Simulation summary

Compound, Space group, Case, experimental value, Theory, Result
tetragonal B4Ga3P7, No. 119, -, -, AM05, computed band gap 0.3 eV
triclinic ordered In0.5Ga0.5AlBP3, No. 1, -, -, HSE06, computed band gap 1.5 eV
orthorhombic Ba4Nb14O23, No. 65, -, volume 13.10 Å³/atom (diffraction), r²SCAN, volume 13 Å³/atom
tetragonal CdGeN2, No. 122, n-type conduction, -, HSE06 + spin-orbit coupling, Seebeck coefficient at 900 K (doping 1e+18 per cm³) -417 μV/K; Seebeck coefficient at 900 K (doping 1e+19 per cm³) -227 μV/K; Seebeck coefficient at 900 K (doping 1e+20 per cm³) -81 μV/K